formula; symmetry; system; method; volume per atom [Å3/atom]; experiment
Si2CN4; Aea2; +2.4% uniaxial deformation along [100]; PET-MAD-S 1.6 (machine-learned potential); 13.4; -
C4H3Cl2NS; P2_1/c; P = 6 GPa; r2SCAN+D3(BJ); 11.3; C4H3Cl2NS (P21/c) at ambient pressure: volume = 15.05 Å³/atom (293 K, diffraction)
Ca4(CN2)N2; P2/m; -; HSE; 16.0; -
La2FeSn4; Amm2; -; r²SCAN; 27.1; -
LiLa2CuW4O16; P1; -; HSE; 13.6; -
β-HgS; F-43m; -2.4% uniaxial deformation along [111]; r²SCAN; 25.9; unstrained HgS (F-43m): volume = 25.05 Å³/atom (diffraction)
W2MoCo2Ni7; C2/m; biaxial ε_∥ = -1.5%, (010) plane; GGA-PBEsol; 11.3; -
Ca2ZrSiO6; P4/mmm; (1,1) superlattice; vdW-DF3-opt1; 11.7; -
Mg3Sb2O8; R-3m; -; SevenNet-l3i5 (machine-learned potential); 12.3; -
Zr2TaTc2C3; I4/mmm; -; r²SCAN; 12.9; -
BiV3O9; C222_1; -; r²SCAN; 15.3; -
Li2ScGe2; I4/mmm; -; r²SCAN; 17.1; -
MgHgZnF6; P-31c; -; r²SCAN; 12.9; -
LiMnFeO4; Imma; -; r²SCAN; 10.0; -
Ni2SeS; I-42d; -; r²SCAN; 16.9; -
YbYGe2O7; C2; -; r²SCAN; 13.8; -